Pt (001) bonded to polar orthorhombic hafnia-structured HfO2 (210) | r2SCAN+rVV10 (remark: this method failed a lab check: a work of adhesion's change between two substrates) | interface separation energy 1.60 J m⁻² | adhesion energy Wad (capped at twice the metal's surface energy) 1.60 J m⁻² | equilibrium contact angle 111 deg
ZrTi2Pd4P4 (#6) | DFT-r2SCAN | imaginary part of the interband dielectric function at 3 eV 14 | imaginary part of the interband dielectric function at 5 eV 7.4
Y3Si6N11 (#100) | r2SCAN+SOC | bandgap (r2SCAN, SOC included) 3.50 eV
NaHgSe (010) surface (#12), 8.0 Å thick film | DFT-HSE06 | surface ionization energy 5.42 eV
TiAs2O7 (C2/c), interstitial As | r2SCAN with HSE06 band edges (remark: further charges may be stable) | emission FWHM at 300 K for hole capture in charge state +1 0.73 eV
chalcopyrite CuGaS2 (I-42d) | r2SCANh | cell volume per atom 18.6 Å3/atom [measured: volume = 18.72 Å³/atom (diffraction)]
La2SiO4Se (Pbcm), P on Si's site, in the growth that favours it most | r2SCAN with HSE06 band edges | E_f(q = +1, EF = E_VBM) -0.87 eV | E_f(q = -1, EF = E_VBM) 3.96 eV
Fr2MnF6 (#225) | r2SCAN+U | magnetic moment at the Mn site 2.50 μB
Tl3SbO4 (#173) | r2SCAN+rVV10 | formation energy -1.06 eV atom⁻¹
FeAs2O6 (#12) | r2SCAN+U | second-order elastic constant C46 9.6 GPa
ScRuGe (#189) | Meep, on r2SCAN | wire-grid polarisation extinction ratio for 365 nm light 37.4 dB | optical transmission through the wire-grid polarizer (WGP) at 365 nm 65 %
Cu2Mo3Se4 (#2) | DFT-r2SCAN | second-order elastic constant C45 4.8 GPa | second-order elastic constant C46 2.4 GPa | second-order elastic constant C56 5.2 GPa
Li (110) (Im-3m)/B (10-11) (R-3m) stack | r2SCAN+rVV10 | minimum distance across the interface d_min 2.09 angstrom
CaPbHgO4 (P2/m) | DFT-r2SCAN | number of electrons in occupied 6s states per Pb atom 1.0 | Pb 6s-band center vs. VBM (occupied states) -6.80 eV | number of electrons in occupied 6p states per Pb atom 0.9 | Pb 6p-band center vs. VBM (occupied states) -3.16 eV | number of electrons in occupied 5d states per Hg atom 9.9 | Hg 5d-band center vs. VBM (occupied states) -4.95 eV
Sc5Ga2Bi (#140) | DFT-r2SCAN | interstitial electron count per f.u. 0.22
NaBC (#194) | DFT-HSE06 | net magnetization 0.00 Bohr magnetons per atom
Ru2TaGe (#139) | DFT-r2SCAN | cell volume per atom 14.7 Å3/atom
Ru2Al2Si (#107) | DFT-r2SCAN | rigidity modulus 139 GPa | modulus of elasticity 342 GPa
V2PtN (#63) | DFT-r2SCAN | vanadium 3d density of states at the Fermi energy per eV per vanadium atom 1.12 | platinum 5d density of states at the Fermi energy per eV per platinum atom 0.31 | nitrogen 2p density of states at the Fermi energy per eV per nitrogen atom 0.079
La4Bi2S9 (#62), magnesium at the lanthanum position, Wyckoff position 4c at (0.32, 0.25, 0.27), growth conditions giving the defect its lowest formation energy | r2SCAN+rVV10 with HSE06 band edges | E_f(q = +1, EF = E_VBM) 1.39 eV | E_f(q = -1, EF = E_VBM) 2.11 eV
Mg2NiAs2 (#194) | DFT-r2SCAN | imaginary part of the interband dielectric function at 0.5 eV 25 | imaginary part of the interband dielectric function at 0.75 eV 34 | imaginary part of the interband dielectric function at 1 eV 39 | imaginary part of the interband dielectric function at 1.25 eV 37 | imaginary part of the interband dielectric function at 1.5 eV 24 | imaginary part of the interband dielectric function at 2 eV 8.7
HfPt6Sb (#123), 121Sb Mössbauer spectroscopy | DFT-r2SCAN | isomer shift at Sb nuclei (InSb standard) 0.93 mm/s | quadrupole coupling eQV_zz at the Sb site -2.16 mm/s | Vzz at the Sb nucleus 4.92 ×10²¹ V/m² | electric field gradient asymmetry η at the antimony nucleus 0.00
PdAu2Ag5 (#55), neutral gold vacancy, 32-atom simulation cell | r2SCAN-L | DOS within ~0.4 eV of EF 0.285 states/eV per atom
Ag2Zn2Ga3 (#12) | DFT-r2SCAN | number of electrons in occupied 4p states per Ga atom 2.6 | centre of gravity of the occupied Ga 4p states with respect to the Fermi energy -3.81 eV